Computed values

| crystal | symmetry | system | functional | remark | result | lab value |
|---|---|---|---|---|---|---|
| K2 S3 Ti1 | Cmc2₁ | - | PBE | - | V/N 27.3 Å³ per atom | - |
| KMo3Te3F | P63/m | - | r²SCAN+rVV10 | - | ρ 6.11 g/cm³; energy relative to competing phases 148 meV/atom; crystal binding energy relative to isolated atoms 4.22 eV atom⁻¹ | - |
| SnSiO4 | Cmmm | - | LDA | doubtful: it includes the strain energy of another functional's geometry | E_form -2.31 eV atom⁻¹ | - |
| Al1 Nb1 Rh2 | P4/mmm | - | PBEsol | without LO-TO splitting | highest-frequency Γ mode without LO–TO splitting 342 cm-1 | - |
| hafnium(IV) selenide (HfSe₂) | - | 2D slab, two stacked monolayers, same orientation, selenium above deeper-lying selenium | LDA | - | bilayer E_bind per unit area 0.224 J/m^2 | - |
| CaCuO3 | Pm-3m | - | r²SCAN | the magnetic order is undecided | maximum on-site magnetic moment 0.08 μ_B; saturation magnetisation μ_0M_s 0.05 T; magnitude of the spin polarisation P at the Fermi energy 22 %; energy advantage of parallel spin alignment over the best alternative arrangement 1 meV per magnetic atom | - |
| TaNbO5 | Cc | - | r²SCAN, of the electrons alone | - | n_max − n_min 0.238; refractive index (RI) 2.327 | - |
| As1 K1 Sn1 | P6₃mc | - | DD-r²SCANH with spin-orbit coupling | - | theoretical Eg 1.37 eV | band gap 0.65 eV (powder, diffuse reflectance) |